Computed values

Q: What does r²SCAN give for Ag9In4 with 2/16 substitution of In atoms by Bi?
A: The volume change relative to the constituent elements is -5.92 %, the formation enthalpy ΔHf is -0.0301 eV/atom and the E_hull (compound itself excluded from the hull) is 0.019 eV/atom.

Q: What does PBEsol+DMFT give for the (1 1 0) surface plane of CrAl4 intermetallic (I4/m) (t_film = 9.1 Å)?
A: The electronic specific heat coefficient is 20.130 mJ/(mol K²).

Task: estimate the r²SCAN result for Ca3PdZn3 intermetallic (C2/m).
Answer: distance to the convex hull 23 meV/atom, atomisation energy per atom 2.52 eV per atom, D(EF) 0.54 per eV per atom, bare Sommerfeld coefficient 8.89 mJ/(mol K²) and density 4.25 g/cm³

Task: estimate the r²SCAN+rVV10 result for a-Hf0.58Zr0.42O2 (remark: a learned potential made the glass).
Answer: phonon entropy at room temperature 2.36 k_B per atom and ZPE 67.9 meV/atom

Task: estimate the PBEsol+DMFT result for ordered W0.5Mo0.5Rh (P4/mmm).
Answer: electronic specific heat coefficient 2.476 mJ/(mol K²)

Task: estimate the PBEsol+DMFT result for Ti2HfIn intermetallic (Cmmm).
Answer: electronic specific heat coefficient 14.648 mJ/(mol K²)

Task: estimate the r²SCAN result for CaCu4Sn2 (I4/mcm).
Answer: distance to the convex hull 24 meV/atom, atomisation energy per atom 3.67 eV per atom, D(EF) 0.28 per eV per atom, bare Sommerfeld coefficient 4.62 mJ/(mol K²), density 7.08 g/cm³ and formation energy per atom including spin-orbit coupling -0.217 eV per atom

Q: What does PBEsol+DMFT give for TiVNb2N2 (titanium vanadium niobium nitride) (Imm2)?
A: The electronic specific heat coefficient is 13.992 mJ/(mol K²).

Task: estimate the PET-OMAD-S (machine-learned potential) result for ordered InP0.25As0.75 (I-42m).
Answer: lowest optical-branch frequency at the BZ center (negative for an imaginary mode) 52.89 1/cm, average linear CTE at room temperature 5.027 10⁻⁶/K, heat-capacity-weighted average of the mode Grüneisen parameters at room temperature 0.589, isobaric heat capacity Cp at room temperature 47.16 J/(mol K) and S(298.15 K) 75.30 J/(mol K)

Task: estimate the r²SCAN result for BeZnSn2As4 (beryllium zinc tin arsenide) (I-42m).
Answer: heat capacity at constant volume (50 K) 56.8 J/(mol K), heat capacity at constant volume (100 K) 116.0 J/(mol K), heat capacity at constant volume (200 K) 164.8 J/(mol K), heat capacity at constant volume (298 K) 181.6 J/(mol K), heat capacity at constant volume (600 K) 194.4 J/(mol K) and heat capacity at constant volume (1000 K) 197.6 J/(mol K)

Q: What does PET-OMAD-S (machine-learned potential) give for AlNbO4 (aluminum niobium oxide) (P2/c)?
A: The lowest optical-branch frequency at the BZ center (negative for an imaginary mode) is 149.0 1/cm, the average linear CTE at room temperature is 5.447 10⁻⁶/K, the heat-capacity-weighted average of the mode Grüneisen parameters at room temperature is 1.089, the isobaric heat capacity Cp at room temperature is 107.40 J/(mol K) and the S(298.15 K) is 88.14 J/(mol K).
When AlNbO4 (C2/m) is measured, the heat capacity is 98.88 J/(mol K) (polycrystal, 273 K, DSC).

Task: estimate the r²SCAN result for V12CrGa3 intermetallic (Pmmm).
Answer: distance to the convex hull 30 meV/atom, atomisation energy per atom 4.43 eV per atom, D(EF) 0.80 per eV per atom, bare Sommerfeld coefficient 30.1 mJ/(mol K²) and density 6.78 g/cm³

Task: estimate the PBEsol+DMFT result for CoPtAl2 (P21).
Answer: electronic specific heat coefficient 12.176 mJ/(mol K²)

Task: estimate the r²SCAN result for B2 IrTm.
Answer: distance to the convex hull 0.0 meV/atom, D(EF) 0.34 per eV per atom, bare Sommerfeld coefficient 1.58 mJ/(mol K²), density 15.91 g/cm³, total magnetic moment without the 4f contribution 0.05 μB per formula unit and formation energy per atom including spin-orbit coupling -1.059 eV per atom

Q: What does PBEsol+DMFT give for Ni3GaC (nickel gallium carbide) (R-3m)?
A: The electronic specific heat coefficient is 5.710 mJ/(mol K²).

Task: estimate the harmonic phonons in HSE06 (as a correction to r²SCAN's) result for ordered BeSe0.5S0.5 (P-4m2).
Answer: lattice vibrational entropy at 298 K from HSE06 harmonic phonons 35.8 J/(mol K), heat capacity at 298 K in the harmonic approximation (HSE06) 37.6 J/(mol K), upper edge divided by lower edge of the lowest-frequency gap in the HSE06 phonon spectrum (set to 1 without a gap) 1.46, highest zone-centre mode wavenumber from HSE06 neglecting LO/TO splitting 643 1/cm, HSE06 most negative phonon frequency (0 if no imaginary modes) 0 1/cm and lowest zone-center optical phonon frequency (HSE06, imaginary shown as negative) 194 1/cm